Measurements on BaTi4O9 (Pmmn) find a band gap of 3.7 eV.
Task: estimate the BLYP result for BaTi₄O₉ (space group Pmmn).
Answer: theoretical band-gap energy 2.71 eV

Task: estimate the HSE06 result for 6H-perovskite Ba₃MgSb₂O₉.
Answer: theoretical band-gap energy 4.82 eV

Task: estimate the r²SCAN+rVV10 result for the Ni₄AgAl₅ (110) surface (space group P4/mmm) (slab thickness = 6.1 Å).
Answer: theoretical band-gap energy 0.00 eV

Q: What does HSE06 give for SrCaPt₃Zn (space group R3m) (uniaxially strained by -0.75% along [11̄00])?
A: The theoretical band-gap energy is 0.00 eV.

Q: What does HSE06 give for RbBO2 (space group R-3c)?
A: The theoretical band-gap energy is 5.59 eV.

Q: What does r²SCAN+U+rVV10 give for Na₂HgMnI₆ (space group R3)?
A: The theoretical band-gap energy is 2.02 eV.

Task: estimate the r2SCAN result for ScCu₂Co (space group P4/mmm) (fixed ScIr₂Co cell).
Answer: theoretical band-gap energy 0.00 eV

Task: estimate the r2SCAN result for ordered K₁.₅Li₀.₅SeO₃ (space group P3̄m1).
Answer: theoretical band-gap energy 4.55 eV

Q: What does OFR2 give for Sc₃Bi₂Se (space group Immm)?
A: The theoretical band-gap energy is 0.00 eV.

Task: estimate the r²SCAN+rVV10 result for Bi₆GeTe₁₀ (space group R3̄m).
Answer: theoretical band-gap energy 0.76 eV

Task: estimate the GW (G0W0 from r²SCAN) result for Mg3Nb6O11 (space group P-3m1).
Answer: theoretical band-gap energy 1.21 eV

Task: estimate the HSE06 result for Ra₂OIF (space group C2/m).
Answer: theoretical band-gap energy 3.77 eV

Q: What does HSE06 give for RuAsSe (space group P2₁/c)?
A: The theoretical band-gap energy is 1.23 eV.

Task: estimate the DD-r²SCANH with spin-orbit coupling result for TaPtAl (space group F4̄3m).
Answer: theoretical band-gap energy 0.93 eV

Task: estimate the HSE06 result for K₂BO₂(OH) (space group Pnma).
Answer: theoretical band-gap energy 5.30 eV

Q: What does HSE06 give for Sc₂GeSe₄ (space group C2/m)?
A: The theoretical band-gap energy is 1.02 eV.

Task: estimate the HSE06 result for RbZnBP₂O₈ (space group P1̄).
Answer: theoretical band-gap energy 6.99 eV

Task: estimate the HSEsol result for RbY(TeO3)2 (space group Pnma).
Answer: theoretical band-gap energy 4.20 eV

Q: What does HSE06 give for Hf3GeO8 (space group I-42m)?
A: The theoretical band-gap energy is 6.37 eV.

Task: estimate the r2SCAN result for ordered Hf₀.₅Zr₁.₅Fe₃Al (space group P3m1).
Answer: theoretical band-gap energy 0.00 eV

Q: What does r²SCAN+D3(BJ) give for ordered ReSe₁.₅Te₀.₅ (space group P6̄m2)?
A: The theoretical band-gap energy is 0.00 eV.

Task: estimate the HSE06 result for ordered In₀.₅Al₀.₅S₀.₅Te₀.₂₅Se₀.₂₅ (space group Pm).
Answer: theoretical band-gap energy 1.76 eV

Task: estimate the HSE06 result for KHS (space group R3m).
Answer: theoretical band-gap energy 4.39 eV

Q: What does HSE06 give for Cs₂ScSe₃ (space group Cmcm)?
A: The theoretical band-gap energy is 0.00 eV.

Q: What does HSE06 give for RbCuF4 (space group P21/c)?
A: The theoretical band-gap energy is 3.08 eV.

Task: estimate the HSE06 result for a (10-10) film of Hf2Si (about 12 Å thick, with Ta for the outermost Hf).
Answer: theoretical band-gap energy 0.00 eV

Q: What does HSE06 give for KHgAlF₆ (space group P3̄1c)?
A: The theoretical band-gap energy is 5.28 eV.

As measured, CsAuBr3 (I4/mmm) has a band gap of 1.6 eV (optical measurement).
Task: estimate the BLYP result for mixed-valence perovskite CsAuBr₃.
Answer: theoretical band-gap energy 0.94 eV

Q: What does PBEsol give for LiRhSe2 (space group R-3m)?
A: The theoretical band-gap energy is 0.53 eV.

Q: What does PBEsol give for La₂Pt (space group I4/mcm)?
A: The theoretical band-gap energy is 0.00 eV.

Experimentally, TaB (Cmcm) has a band gap of 0 eV (a metal, no gap).
Q: What does PBEsol give for TaB (space group Cmcm)?
A: The theoretical band-gap energy is 0.00 eV.

Q: What does HSE06 give for VSeBr (space group C2/m)?
A: The theoretical band-gap energy is 1.34 eV.